- W3Mo4Co intermetallic [Im-3m, #229]: r2SCAN net magnetic moment 0.3 μB/atom
- Y2NiAu3 intermetallic [Pmm2, #25]: r2SCAN states at the Fermi level 0.64 per eV per atom
- Ag2AuAl intermetallic [C2/m, #12]: r2SCAN states at the Fermi level per eV per atom of its element (Ag 4d) 0.043, states at the Fermi level per eV per atom of its element (Au 5d) 0.067, states at the Fermi level per eV per atom of its element (Al 3p) 0.36
- potassium barium vanadium oxide (KBaVO4) [Pnma, #62]: HSE06 computed band gap 5.6 eV
- S4SiZn2 [Fd-3m, #227]: DD-PBE0 computed band gap 1.7 eV
- hexagonal VP (10-10)/monoclinic Y2Si2O7 (110) stack: r²SCAN+rVV10 shortest distance across 1.74 Å, interface dipole 1.32 eV
- ordered SrSn1.5Ge0.5 [Pmm2, #25]: r2SCAN (remark: metallic, and in good metals electrons carry most of the heat) bulk over shear modulus 2.50, longitudinal sound speed 3.26 km/s, transverse sound speed 1.67 km/s, mean sound speed 1.87 km/s, Debye temperature 176 K, minimum lattice thermal conductivity 0.37 W/(m K)
- zirconium gallium carbide (Zr5Ga2C3) [R-3m, #166]: r2SCAN percent change of axes for 1 percent of volume (a) 0.30, percent change of axes for 1 percent of volume (c) 0.40
- tin arsenide (SnAs2) [Pnnm, #58], (100)-oriented surface: r2SCAN work function 4.7 eV
- Zr3Mn3Ge2Si [P-62m]: r2SCAN log moment slope with log volume 1.02, hydrostatic bulk modulus 123 GPa
- Rb3Sr2USe6 [C2/m]: r²SCAN+rVV10 computed band gap 1.4 eV
- O4SiSn2 [Cc, #9]: r²SCANh computed band gap 2.5 eV
- ordered Ga0.75Al0.25N [Pm, #6], temp. 600 K: r2SCAN cubic forces at classical thermal displacements percent of harmonic 19, four phonon percent of heat carrying phonons scattering 7, tunnelling percent of conductivity 0.00
- Ca2O2Sb2Se3 [C2/m, #12], n-type conduction: r²SCAN with spin–orbit coupling (remark: The undoped crystal's own electrons and holes change the coefficient by 10 μV/K or more up to 10¹⁸ per cm³ at 600 K and up to 10¹⁹ at 900 K, and the second set's often at heavier doping and lower temperature too. Those values hang on the gap, and on giving electrons and holes the same relaxation time. r2SCAN usually makes a gap too narrow. HSE06 gives these bands a gap of 0.63 eV) highest power factor over relaxation time (with a coefficient of at least 100 microvolt per K, 300 K) 9.4 ×10¹⁰ W/(m K² s), highest power factor over relaxation time (with a coefficient of at least 100 microvolt per K, 600 K) 55 ×10¹⁰ W/(m K² s)
- B2Hf3N [P-3m1, #164]: r2SCAN density of states within about 0.2 eV of the Fermi level 0.249 states/eV per atom
- Zr0.63Al0.22Cu0.15 metallic glass: r2SCAN (remark: a learned potential made the glass) Kubo-Greenwood resistivity at 300 K 175 μΩ cm
- orthorhombic MgSiN2 [Pna21], Yb on Mg's site, in the growth that favours it most: r²SCAN with HSE06 band edges formation energy with Fermi level in mid gap 0.96 eV
- stannite Cu2GeHgS4, Sb_Ge, in the growth regime where the defect forms most readily: r²SCAN with HSE06 band edges formation energy with Fermi level in mid gap 1.03 eV
- stannite Cu2SiTe4Zn [I-42m, #121]: HSE06 complexity factor of the electrons in HSE06 1.9, electron mass in HSE06, in the lightest direction 0.24 mₑ, electron mass in HSE06, in the heaviest direction 0.28 mₑ, least vertical distance from the electrons' band to the next, near its edge, in HSE06 0.76 eV, assured complexity factor of the electrons in HSE06 1.9, assured density-of-states mass of the electrons in HSE06 0.38 mₑ
- α-quartz SiO2 [P3221], Ga on Si's site next to Mg on Si's site: HSE06 (remark: Ga_Si–Mg_Si(-3) may not be converged) binding energy (positive if they attract) (Fermi level at the conduction band's bottom) -2.12 eV
- KTl4I5 [Immm]: r²SCAN with spin–orbit coupling valence spin splitting 0.00 meV, valence spin splitting coefficient α 0.00 eV Å, conduction spin splitting 0.00 meV, conduction spin splitting coefficient α 0.00 eV Å
- strontium cadmium silicide (SrCd2Si2) [I4/mmm, #139]: PBEsol density of states within about 0.2 eV of the Fermi level 0.290 states/eV per atom, Drude plasma energy (mean over directions) 3.858 eV, Drude plasma energy (in the basal plane) 4.082 eV, Drude plasma energy (along c) 3.365 eV, resistivity times mean free path, ρλ (mean over directions) 26.11 10⁻¹⁶ Ω m², resistivity times mean free path, ρλ (in the basal plane) 24.82 10⁻¹⁶ Ω m²
- HfZr6Zn [Pm-3]: r2SCAN unscreened plasma energy of free electrons 3.12 eV, lowest plasmon 16.35 eV, plasmonic quality −ε1/ε2 at 633 nm 0.37, sunlight absorbed by an opaque piece 33 %, daylight through a 10 nm film 20 %, mean interband ε2 from 800 to 2500 nm 61
- PtSbSi [Pbca, #61]: GW (G0W0@HSE06) computed least direct gap 0.57 eV, quasiparticle weight at valence top 0.80, quasiparticle weight at conduction bottom 0.79, computed least direct gap with spin-orbit coupling 0.58 eV
- Heusler Co2SnZr: r2SCAN volume 15 Å³/atom; vs expt.: volume 15.13 Å³/atom (diffraction)
- rubidium lutetium cadmium telluride (RbLuCdTe3) [Cmcm, #63]: r²SCAN+rVV10 band centre from the valence band top (filled shells, Cd 4d) -8.65 eV, electrons per atom (filled shells, Te 5s) 1.8, band centre from the valence band top (filled shells, Te 5s) -10.60 eV, electrons per atom (filled shells, Te 5p) 4.8, band centre from the valence band top (filled shells, Te 5p) -1.98 eV
- ordered Hf0.5Zr0.5O2 [Pc, #7], (W_Hf + V_Hf) complex, ordered alloy: HSE06 (remark: the host may rearrange around W_Hf–v_Hf(+1); W_Hf–v_Hf can rearrange into a lower defect; a level of W_Hf–v_Hf may be missing) transition level above valence band (+1/-2) 1.63 eV, transition level below conduction band (+1/-2) 3.95 eV
- BrClSn [Pnma, #62]: r²SCAN+rVV10 volume 28 Å³/atom
- Y2Rh2Sb [Immm]: r2SCAN plasma frequency 3.60 eV, rms Fermi velocity 5.20 ×10⁵ m/s, resistivity times mean free path 20.8 ×10⁻¹⁶ Ω m², lowest plasma frequency 2.42 eV, highest plasma frequency 5.14 eV, resistivity times mean free path along best axis 11.2 ×10⁻¹⁶ Ω m²
- K2Mg(CO3)2·4H2O [P21/c, #14]: r²SCAN+rVV10 electrons per atom (filled shells, O 2p) 5.0, band centre from the valence band top (filled shells, O 2p) -3.27 eV
- La4SbTe7 [P-4m2, #115]: r²SCAN+rVV10 unscreened plasma energy of free electrons 4.68 eV, least unscreened plasma energy over polarisations 0.15 eV, lowest plasmon 15.14 eV, sunlight absorbed by an opaque piece 53 %, daylight through a 10 nm film 56 %, width of hyperbolic range 1.28 eV
- gallium oxide (GaO) [Imm2, #44]: r2SCAN largest Pockels coefficient 1.27 pm/V, largest n3r 9.53 pm/V, largest n3r over the permittivity along the field 1.35 pm/V